{"compound": "Al3TiN4", "space_group": "Pm-3m", "system": "(210) surface, ending in TiN (out of AlTiN2) over Al2N2 and, on the other side, ending in AlN (out of AlTiN2) over Al2N2", "method": "r²SCAN", "mean surface energy [J/m²]": 2.20, "mean tensile surface stress averaged over directions [N/m]": 2.5}
{"compound": "Sr2InRh3O8", "space_group": "R3m", "method": "HSE06", "calculated band gap [eV]": 2.99}
{"compound": "Co3O7Ra2Y", "space_group": "P2/m", "method": "r2SCAN+U", "mean Bader charge (Ra) [e]": 1.58, "mean Bader charge (Y) [e]": 2.25, "mean Bader charge (Co) [e]": 1.31, "mean Bader charge (O) [e]": -1.33}
{"compound": "CsLaMgI6", "space_group": "P312", "method": "r2SCAN+rVV10", "energy above hull [meV/atom]": 77, "cohesive energy [eV/atom]": 3.26, "density [g/cm³]": 3.95, "formation energy with spin-orbit coupling [eV/atom]": -1.515}
{"compound": "Au5BaGa3", "space_group": "Cmcm", "method": "r²SCAN", "mean Bader charge (Ba) [e]": 1.38, "mean Bader charge (Au) [e]": -0.62, "mean Bader charge (Ga) [e]": 0.57}
{"compound": "Mn23B3C3", "space_group": "R3m", "method": "r²SCAN", "volume [Å³/atom]": 10.8}
{"compound": "Ba3O15Sr2Ti5", "space_group": "C2/m", "method": "PBE0", "calculated least direct gap [eV]": 4.16, "experiment": "Ba0.6Sr0.4TiO3 (alloy, Pm-3m): smallest direct gap = 3.55 eV (film, optical transmission)"}
{"compound": "gallium(III) iodate", "space_group": "P6_3", "system": "at T = 300 K", "method": "r²SCAN", "lattice thermal conductivity within one 100 nm grain (a) [W/(m K)]": 1.4, "lattice thermal conductivity within one 100 nm grain (b) [W/(m K)]": 1.4, "lattice thermal conductivity within one 100 nm grain (c) [W/(m K)]": 1.4}
{"compound": "Sr2Bi4Ti5O18", "space_group": "P1", "method": "r2SCAN + SOC", "valence spin splitting [meV]": 0.00, "conduction spin splitting [meV]": 14, "conduction spin splitting coefficient α [eV Å]": 0.22}
{"compound": "GaGeRh2", "space_group": "Fm-3m", "method": "PBEsol", "lowest optical phonon at the zone centre (negative if imaginary) [cm⁻¹]": 139.2}
{"compound": "Rb2S6UY2", "space_group": "C2/m", "method": "r2SCAN+rVV10", "sizes of spin moments (with spin-orbit coupling, U) [μB]": 1.77}
{"compound": "PuAl3", "space_group": "Pm-3m", "method": "r²SCAN", "mean Bader charge (Pu) [e]": 0.50, "mean Bader charge (Al) [e]": -0.17}
{"compound": "Ag3F7Po", "space_group": "Cm", "method": "HSE06", "calculated band gap [eV]": 3.95}
{"compound": "OSeSrZn", "space_group": "Pnma", "method": "r²SCAN", "formation energy [eV/atom]": -1.99}
{"compound": "Cu3Sb4Y3", "space_group": "I-43d", "method": "r2SCAN shifted to the HSE06 gap", "direct absorption at 589 nm [per μm]": 55, "efficiency of an ideal solar cell 0.5 μm thick by direct absorption [%]": 18.0}
{"compound": "Cs2H4Mg", "space_group": "Pnma", "method": "r2SCAN + SOC", "r2SCAN gap with the coupling [eV]": 4.30}
{"compound": "Cu3Mg3Rh2", "space_group": "Pmmm", "method": "r²SCAN", "nearest neighbours (Cu–Cu) [Å]": 2.54, "nearest neighbours (Mg–Cu) [Å]": 2.59, "nearest neighbours (Mg–Rh) [Å]": 2.59}
{"compound": "Nb2S2Se4W", "space_group": "P3m1", "method": "HSE06+D3(BJ)", "density of states within about 0.2 eV of the Fermi level [states/eV per atom]": 0.384}
{"compound": "Cl3NTm2", "space_group": "C2/m", "method": "r2SCAN+rVV10", "electrons per atom (filled shells, Tm 5d)": 1.4, "band centre from the valence band top (filled shells, Tm 5d) [eV]": -2.77, "electrons per atom (filled shells, N 2p)": 4.1, "band centre from the valence band top (filled shells, N 2p) [eV]": -1.16, "electrons per atom (filled shells, Cl 3p)": 5.4, "band centre from the valence band top (filled shells, Cl 3p) [eV]": -3.53}
{"compound": "Dy3Na3Se8Sn", "space_group": "R-3m", "method": "r2SCAN+rVV10", "hole mass (in the ab plane) [m_e]": 0.55, "hole mass (along c) [m_e]": 4.9}
{"compound": "Ag4F7Zn", "space_group": "C2/m", "method": "r²SCAN", "remark": "has imaginary modes; may be too low, without LO-TO splitting", "highest phonon frequency [cm-1]": 614}
{"compound": "Co6GaPb4Zn", "space_group": "P6/mmm", "method": "PBEsol", "remark": "without LO-TO splitting", "highest zone-center phonon frequency [cm-1]": 254}
{"compound": "Ir3La6Sn", "space_group": "P2_1/m", "method": "r²SCAN", "shear modulus [GPa]": 17.9, "Young's modulus [GPa]": 48.7, "Poisson ratio": 0.36, "density [g/cm³]": 8.31, "hydrostatic bulk modulus [GPa]": 56.8, "universal anisotropy index": 0.48}
{"compound": "RuPt", "space_group": "P-6m2", "method": "LAK", "formation energy [eV/atom]": 0.12}
{"compound": "CeGa2Zn2", "space_group": "I4/mmm", "method": "r²SCAN", "nearest neighbours (Zn–Zn) [Å]": 2.42, "nearest neighbours (Zn–Ga) [Å]": 2.55, "nearest neighbours (Ce–Zn) [Å]": 3.25}
{"compound": "Heusler MnCo2Si", "space_group": "Fm-3m", "system": "-1% biaxial strain in the (111) plane", "method": "MS-PBEl", "density of states within about 0.2 eV of the Fermi level [states/eV per atom]": 0.303, "mean Fermi velocity [10⁵ m/s]": 5.095, "spin polarisation near the Fermi level [%]": 100, "largest spin moment on one atom [μB]": 3.024, "experiment": "unstrained MnCo2Si (Heusler, Fm-3m): ordered moment = 3.57 μB (for Mn)"}
{"compound": "Au6Mn", "space_group": "P4/mmm", "method": "r²SCAN", "volume [Å³/atom]": 18.6}
{"compound": "AgIr4Y5", "space_group": "P4/mmm", "method": "r²SCAN", "electrons per atom (filled shells, Y 4d)": 2.1, "band centre from the Fermi level (filled shells, Y 4d) [eV]": -2.74, "electrons per atom (filled shells, Ir 5d)": 8.1, "band centre from the Fermi level (filled shells, Ir 5d) [eV]": -2.60, "electrons per atom (filled shells, Ag 4d)": 9.8, "band centre from the Fermi level (filled shells, Ag 4d) [eV]": -5.29}
{"compound": "tetragonal sodium tetrahydridoborate", "space_group": "P4_2/nmc", "system": "Ge dopant on a B site (Ge(B)), reservoirs: phases into which the host would decompose", "method": "r2SCAN with HSE06 band edges", "formation energy with Fermi level at valence band top (charge +1) [eV]": -1.20, "formation energy with Fermi level at valence band top (charge 0) [eV]": 3.97, "formation energy with Fermi level at valence band top (charge -1) [eV]": 8.89}
{"compound": "ordered Cd0.5Zn0.5Te", "space_group": "P-4m2", "system": "Cd monovacancy (V(Cd)), at the defect's most favorable μ limit", "method": "r2SCAN+rVV10 with HSE06 band edges", "formation energy with Fermi level in mid gap [eV]": 0.72}
{"compound": "(001) SbTeU2 surface", "space_group": "P4/mmm", "method": "PET-MAD", "adsorption energy of whole N2 by a learned potential, which relaxed the structures [eV]": -1.17}
{"compound": "(101) lanthanum phosphinate surface", "space_group": "P-1", "system": "H (out of H2O) termination above PO, H, H, H, HO (out of H2O) and PO", "method": "r²SCAN", "outer atoms move out from slab middle (H) [Å]": 0.03}